{"formula": "SnGeCl2F2", "sg": "Pc", "xc": "r²SCAN+rVV10", "cell volume per atom [Å3/atom]": 21.6}
{"formula": "Li₄RuRhSi₃", "sg": "No. 44", "xc": "r2SCAN meta-GGA", "crystallographic density Dx [g/cc]": 3.68, "energy relative to the most stable decomposition products [meV atom⁻¹]": 258, "cohesive energy [eV/atom]": 3.84, "density of states at the Fermi level [per eV per atom]": 0.25}
{"formula": "IrRhAg₂", "sg": "No. 156", "xc": "DFT-LDA", "enthalpy of formation [eV/atom]": 0.15}
{"formula": "CsLiMnTe₂", "sg": "No. 119", "xc": "r²SCAN+rVV10", "crystallographic density Dx [g/cc]": 4.71, "cohesive energy [eV/atom]": 3.27}
{"formula": "rock-salt BaO", "sg": "Fm-3m", "xc": "r²SCAN with spin-orbit coupling", "spin-orbit split-off energy ΔSO (r2SCAN) [eV]": 0.249, "r2SCAN spin splitting at the valence band maximum [meV]": 0.000, "Rashba parameter at the VBM (r2SCAN) [eV Å]": 0.00, "CBM spin splitting (r2SCAN) [meV]": 0.000, "Rashba parameter at the conduction band minimum (r2SCAN) [eV Å]": 0.00}
{"formula": "hcp titanium", "observed": "shear modulus = 45 GPa, Young's modulus = 103 GPa, C11 = 160 GPa (experimental value quoted from Landolt-Börnstein), C12 = 92 GPa (hcp, single crystal, 298 K)", "xc": "DFT (PBE)", "density of electronic states g(E) within roughly 0.2 eV on either side of the Fermi level [states/eV per atom]": 1.089, "average Fermi velocity [10⁵ m/s]": 2.722, "polycrystalline shear modulus in the Voigt-Reuss-Hill approximation [GPa]": 45.18, "Hill-averaged Young's modulus [GPa]": 119.7, "c11 [GPa]": 173.3, "c12 [GPa]": 88.61}
{"formula": "KCuTe", "sg": "No. 129", "xc": "DFT (PBEsol)", "remark": "without LO-TO splitting", "highest-frequency Γ mode without LO–TO splitting [cm^-1]": 153}
{"formula": "GaAl₂N₃", "sg": "No. 156", "xc": "DFT (PBEsol)", "compression modulus [GPa]": 198}
{"formula": "TiWAl₆", "sg": "No. 123", "xc": "SevenNet-l3i5 (machine-learned potential)", "remark": "without LO-TO splitting", "highest-frequency Γ mode without LO–TO splitting [cm^-1]": 351}
{"formula": "AlB2-type niobium diboride", "sg": "No. 191", "case": "(112̄0) plane strained biaxially by +2%", "xc": "CHGNet 0.3.0 (machine-learned potential)", "min. optical phonon freq. at Γ (imag. as negative) [cm^-1]": -109.6}
{"formula": "iron antimonate", "sg": "No. 65", "xc": "HSE06 hybrid DFT", "calculated bandgap [eV]": 3.12}
{"formula": "WMoGeSi₃", "sg": "No. 99", "xc": "PET-OMat-S (machine-learned potential)", "cell volume per atom [Å3/atom]": 14.0}